We ran PBEsol+DMFT on hexagonal PdZrSi in P-62m, hexagonal and found that its γ is 2.100 mJ/(mol K²).
When orthorhombic ordered Hf0.5Ti0.5Rh in Cmcm, orthorhombic is calculated with DFT-r2SCAN, the E_hull is 67 meV per atom, the cohesive energy is 6.31 eV/atom, the density of states at the Fermi level is 0.76 per eV per atom, the band-structure Sommerfeld coefficient γ_band is 3.58 mJ/(mol K²), the mass density is 11.16 g/cm³ and the formation energy per atom including spin-orbit coupling is -0.828 eV/atom.
We ran DFT-r2SCAN on cubic AuAgSb in F-43m, cubic and found that its E_hull is 49 meV per atom, its cohesive energy is 2.96 eV/atom, its density of states at the Fermi level is 0.33 per eV per atom, its band-structure Sommerfeld coefficient γ_band is 2.34 mJ/(mol K²), its mass density is 10.39 g/cm³ and its formation energy per atom including spin-orbit coupling is -0.020 eV/atom.
When tetragonal GaIrMo in I4mm, tetragonal is calculated with DFT-r2SCAN, the E_hull is 85 meV per atom, the cohesive energy is 5.50 eV/atom, the density of states at the Fermi level is 0.66 per eV per atom, the band-structure Sommerfeld coefficient γ_band is 4.65 mJ/(mol K²), the mass density is 13.65 g/cm³ and the formation energy per atom including spin-orbit coupling is -0.287 eV/atom.
We ran DFT-r2SCAN on amorphous Co62Fe19B14Si5 (remark: a learned potential made the glass) and found that its vibrational entropy at 300 K is 3.16 k_B per atom and its vibrational zero-point energy is 45.4 meV per atom.
We ran DFT-PBEsol on LaSF in P-6m2 and found that its lowest optical phonon frequency at Γ (imaginary shown as negative) is 137.4 cm⁻¹, its mean linear expansion coefficient α at 300 K is 11.45 ppm/K, its linear thermal expansion coefficient perpendicular to the c axis at 300 K is 9.250 ppm/K, its α_c at 300 K is 15.85 ppm/K, its Grüneisen γ(300 K) is 1.622 and its heat capacity at 300 K under constant pressure is 69.33 J/(mol K).
We ran r2SCAN+rVV10 on glassy Te0.4Ge0.38Sb0.22 (remark: a learned potential made the glass) and found that its vibrational entropy at 300 K is 5.42 k_B per atom and its vibrational zero-point energy is 21.5 meV per atom.
When SrZrPd2 in P4/mmm is calculated with PBEsol+DMFT, the γ is 5.844 mJ/(mol K²).
We ran DFT-r2SCAN on melt-quenched amorphous Zr0.51Si0.28Ti0.16P0.05 (remark: a learned potential made the glass) and found that its density of states at the Fermi level is 0.78 per eV per atom and its bare electronic specific heat coefficient is 2.2 ×10⁻⁴ k_B/K per atom.
We ran PBEsol+DMFT on trigonal W2TiCN2 in P3m1, trigonal and found that its γ is 6.132 mJ/(mol K²).
When GaP in Cmc21 is calculated with PET-OMAD-S (machine-learned potential), the mean linear expansion coefficient α at 300 K is 5.549 ppm/K, the Grüneisen γ(300 K) is 0.715, the heat capacity at 300 K under constant pressure is 44.10 J/(mol K) and the entropy at 298.15 K is 54.84 J/(mol K). Measurements on GaP (F-43m) find a Grüneisen parameter of 0.76 (high-temperature value, thermal expansion), a heat capacity of 44.2 J/(mol K) (300 K) and a standard entropy of 52.33 J/(mol K) (298 K). Measurements on GaP (cubic, F-43m) find a linear thermal expansion coefficient of 5.3 10⁻⁶/K.
We ran DFT-r2SCAN on hexagonal GaSc6As2 in P-62m, hexagonal and found that its E_hull is 21 meV per atom, its cohesive energy is 4.55 eV/atom, its density of states at the Fermi level is 0.52 per eV per atom, its band-structure Sommerfeld coefficient γ_band is 11.07 mJ/(mol K²) and its mass density is 4.37 g/cm³.
When Sr2InSn in P4/mmm is calculated with DFT-r2SCAN, the E_hull is 115 meV per atom, the cohesive energy is 2.91 eV/atom, the density of states at the Fermi level is 0.44 per eV per atom, the band-structure Sommerfeld coefficient γ_band is 4.16 mJ/(mol K²), the mass density is 5.11 g/cm³ and the formation energy per atom including spin-orbit coupling is -0.605 eV/atom.
We ran PET-MAD, anharmonic (SCPH), at 300 K, on a structure that the potential relaxed and DFT didn't on Zr4Rh7Si6 in Im-3m (temperature: 300) and found that its equilibrium volume at 300 K (SCPH, MLIP) is 15.31 Å³ per atom and its lattice vibrational entropy at T = 300 K (SCPH, ML force field) is 476 J/(mol K).
When hexagonal GaY4N3 in P6_3/mmc, hexagonal is calculated with DFT-r2SCAN, the E_hull is 83 meV per atom, the cohesive energy is 5.79 eV/atom, the density of states at the Fermi level is 0.22 per eV per atom, the band-structure Sommerfeld coefficient γ_band is 4.24 mJ/(mol K²) and the mass density is 5.64 g/cm³.
We ran PBEsol+DMFT on monoclinic TiAsTe in C2/m, monoclinic and found that its γ is 0.936 mJ/(mol K²).
When tetragonal CoCrCaP2 in I-4m2, tetragonal is calculated with DFT-r2SCAN, the E_hull is 39 meV per atom, the cohesive energy is 4.22 eV/atom, the density of states at the Fermi level is 0.43 per eV per atom, the band-structure Sommerfeld coefficient γ_band is 5.05 mJ/(mol K²) and the mass density is 4.45 g/cm³.
When trigonal NiCu2K3F9 in P-3m1, trigonal is calculated with r2SCAN+U, the E_hull is 20 meV per atom, the density of states at the Fermi level is 0.10 per eV per atom, the band-structure Sommerfeld coefficient γ_band is 3.5 mJ/(mol K²) and the mass density is 4.08 g/cm³.
We ran PBEsol+DMFT on Cr2InB2 in Cmmm and found that its γ is 11.865 mJ/(mol K²).
We ran a learned potential, harmonic, on a structure that the potential relaxed and DFT didn't on triclinic Bi15SbO24 in P1, triclinic and found that its edge ratio ν_high/ν_low of the lowest-lying vibrational band gap predicted by an ML potential (1 for a gapless spectrum) is 1.02, its zero-point energy from a machine-learned potential is 52.2 meV per atom and its vibrational contribution to the entropy at T = 298 K (ML potential) is 1124 J/(mol K).
We ran DFT-r2SCAN on tetragonal SnFe13Pr6 in I4/mcm, tetragonal and found that its E_hull is 25 meV per atom, its density of states at the Fermi level is 0.74 per eV per atom, its band-structure Sommerfeld coefficient γ_band is 34.8 mJ/(mol K²), its mass density is 7.09 g/cm³ and its total magnetization excluding 4f moments is 0.00 μB per formula unit.
We ran DFT-r2SCAN on monoclinic InTcPa in C2/m, monoclinic and found that its E_hull is 0.0 meV per atom, its cohesive energy is 5.39 eV/atom, its density of states at the Fermi level is 0.57 per eV per atom, its band-structure Sommerfeld coefficient γ_band is 4.02 mJ/(mol K²), its mass density is 11.12 g/cm³ and its formation energy per atom including spin-orbit coupling is -0.371 eV/atom.
When orthorhombic YK2F5 in Pnma, orthorhombic is calculated with DFT-r2SCAN, the isochoric heat capacity C_V at T = 50 K is 41.6 J/(mol K), the isochoric heat capacity C_V at T = 100 K is 102.4 J/(mol K), the isochoric heat capacity C_V at T = 200 K is 160.0 J/(mol K), the isochoric heat capacity C_V at T = 298 K is 179.2 J/(mol K), the isochoric heat capacity C_V at T = 600 K is 194.4 J/(mol K) and the isochoric heat capacity C_V at T = 1000 K is 197.6 J/(mol K).
When rhombohedral Al4C3 is calculated with DFT-r2SCAN, the isochoric heat capacity C_V at T = 50 K is 4.2 J/(mol K), the isochoric heat capacity C_V at T = 100 K is 28.7 J/(mol K), the isochoric heat capacity C_V at T = 200 K is 80.5 J/(mol K), the isochoric heat capacity C_V at T = 298 K is 114.1 J/(mol K), the isochoric heat capacity C_V at T = 600 K is 154.7 J/(mol K) and the isochoric heat capacity C_V at T = 1000 K is 166.6 J/(mol K). When it is measured, the heat capacity is 27.91 cal/(mol K) (298 K).